{"formula": "GaAlSe3", "sg": "#36", "case": "uniaxial [001] strain of -1%", "xc": "DD-RSH-CAM", "computed E_g (direct) [eV]": 2.140}
{"formula": "ordered Si0.5Ge0.125Sn0.375", "sg": "#25", "case": "2 GPa", "xc": "HSE06 hybrid DFT", "computed E_g (direct) [eV]": 0.499}
{"formula": "hexagonal-diamond germanium", "case": "uniaxial [1-100] strain of -1.5%", "xc": "B3LYP", "computed E_g (direct) [eV]": 0.879}
{"formula": "ordered AlP0.5Sb0.5", "sg": "#160", "case": "1 GPa", "xc": "HSE06 hybrid DFT", "computed E_g (direct) [eV]": 1.233}
{"formula": "ordered Mg0.5Zn0.5O", "sg": "#65", "case": "-1.5% isotropic strain within the (001) plane", "xc": "HSE06 hybrid DFT", "computed E_g (direct) [eV]": 3.748, "measured": "Mg0.5Zn0.5O (alloy, P63mc): band gap 4.5 eV (film)"}
{"formula": "Ti2Pt2GeSi", "sg": "#160", "xc": "TM", "computed E_g (direct) [eV]": 1.280}
{"formula": "NaLiZnSe2", "sg": "#156", "xc": "TPSSh", "computed E_g (direct) [eV]": 2.018}
{"formula": "C2F6Hg2O6Se2", "sg": "P-1", "case": "at 1.5 GPa", "xc": "HSE06+D3", "computed E_g (direct) [eV]": 4.305, "harmonic mean of the directional hole effective masses [mₑ]": 3.783}
{"formula": "Cs4AuCuAs2", "sg": "C2/m", "case": "-1.5% uniaxial strain along [100]", "xc": "HISS", "computed E_g (direct) [eV]": 1.907}
{"formula": "In2Ga2S3Se", "sg": "#156", "xc": "HSE06+D3", "computed E_g (direct) [eV]": 1.918}
{"formula": "InAl3P3Sb", "sg": "Pmm2", "case": "on the lattice of GaAl3P3Sb", "xc": "DFT-LDA", "computed E_g (direct) [eV]": 0.874}
{"formula": "C2H5O3Re", "sg": "#14", "case": "1.5 GPa", "xc": "B1WC", "computed E_g (direct) [eV]": 4.989}
{"formula": "TlPbGeO3F", "sg": "#187", "xc": "QSGW", "computed E_g (direct) [eV]": 5.392}
{"formula": "rocksalt yttrium nitride", "sg": "#225", "case": "+3.6% shear deformation between [001] and [110]", "xc": "HSE06 hybrid DFT", "computed E_g (direct) [eV]": 1.450, "strain energy per atom [meV atom⁻¹]": 8.006, "shear stress τ [GPa]": 4.900, "measured": "unstrained YN (Fm-3m): smallest direct gap 1.45 eV (powder, optical absorption edge)"}
{"formula": "Ta3NbCo4Ge4", "sg": "P-43m", "case": "+0.5% uniaxial strain along [110]", "xc": "HSE06 hybrid DFT", "computed E_g (direct) [eV]": 1.992, "strain energy per atom [meV atom⁻¹]": 0.351, "uniaxial stress (tension positive) [GPa]": 1.500}
{"formula": "RbBaSrO6Cl", "sg": "#160", "xc": "r2SCAN meta-GGA", "computed E_g (direct) [eV]": 1.670}
{"formula": "Na2Bi2O2SSe", "sg": "P4mm", "case": "-0.75% uniaxial strain along [001]", "xc": "DFT-LDA", "computed E_g (direct) [eV]": 1.281}
{"formula": "MgPbHg2S4", "sg": "#8", "case": "in the unit cell of MgCdHg2S4", "xc": "HSE06 hybrid DFT", "computed E_g (direct) [eV]": 1.891}
{"formula": "Ti2GeO6(0 0 1)", "sg": "#15", "case": "slab thickness = 10.1 Å", "xc": "HSE06 hybrid DFT", "computed E_g (direct) [eV]": 4.583}
{"formula": "magnesium aluminate", "sg": "#160", "xc": "HSE06 hybrid DFT", "computed E_g (direct) [eV]": 6.694}
{"formula": "hexagonal Li3Sb", "sg": "P63/mmc", "case": "+1.2% biaxial strain in the (0001) plane", "xc": "PBE0@PBE", "computed E_g (direct) [eV]": 3.110, "measured": "Li3Sb (Fm-3m): smallest direct gap 3.1 eV (film, optical)"}
{"formula": "β-tetrathiafulvalene (C6H4S4)", "case": "3 GPa", "xc": "DSH", "computed E_g (direct) [eV]": 3.090}
{"formula": "zircon-type lanthanum vanadate", "case": "+3% strain along [001], no Poisson relaxation", "xc": "HSE06 hybrid DFT", "computed E_g (direct) [eV]": 4.487}
{"formula": "PbFCl", "case": "nanosheet", "xc": "GW (G0W0 from r²SCAN)", "computed E_g (direct) [eV]": 6.582}
{"formula": "Fr2NbOF5", "sg": "#107", "case": "-4.5% strain along [100], no Poisson relaxation", "xc": "DD-r²SCANH", "computed E_g (direct) [eV]": 9.000}
{"formula": "ordered Hg0.5Zn0.5Te", "sg": "#115", "case": "+3% biaxial strain in (001), no Poisson relaxation", "xc": "HSE06 hybrid DFT", "computed E_g (direct) [eV]": 0.710}
{"formula": "InGa2Al3Sb6", "sg": "#156", "case": "4 GPa", "xc": "r²SCAN+D3(BJ)+SOC", "computed E_g (direct) [eV]": 0.432}
{"formula": "potassium tribromide", "sg": "#2", "xc": "B1WC", "computed E_g (direct) [eV]": 2.643}
{"formula": "rutile tin dioxide", "sg": "#136", "case": "+3% isotropic strain within the (100) plane", "xc": "HSE06 hybrid DFT", "computed E_g (direct) [eV]": 2.555, "strain energy per atom [meV atom⁻¹]": 19.74, "mean in-plane stress (negative in compression) [GPa]": 8.643, "measured": "SnO2 (P42/mnm): band gap 3.7 eV (n-type)"}
{"formula": "RhNbO4(0 0 1)", "sg": "#13", "case": "slab thickness = 10.2 Å", "xc": "HSE06 hybrid DFT", "computed E_g (direct) [eV]": 2.320}
{"formula": "sulfur", "sg": "#63", "case": "6 GPa", "xc": "TPSSh", "computed E_g (direct) [eV]": 1.428}
{"formula": "rock-salt SrO", "sg": "Fm-3m", "case": "+2% biaxial strain in the (110) plane", "xc": "TASK", "computed E_g (direct) [eV]": 5.075, "measured": "SrO (Fm-3m): smallest direct gap 5.79 eV (at X, at an unstated temperature, by optical measurements, on a single crystal)"}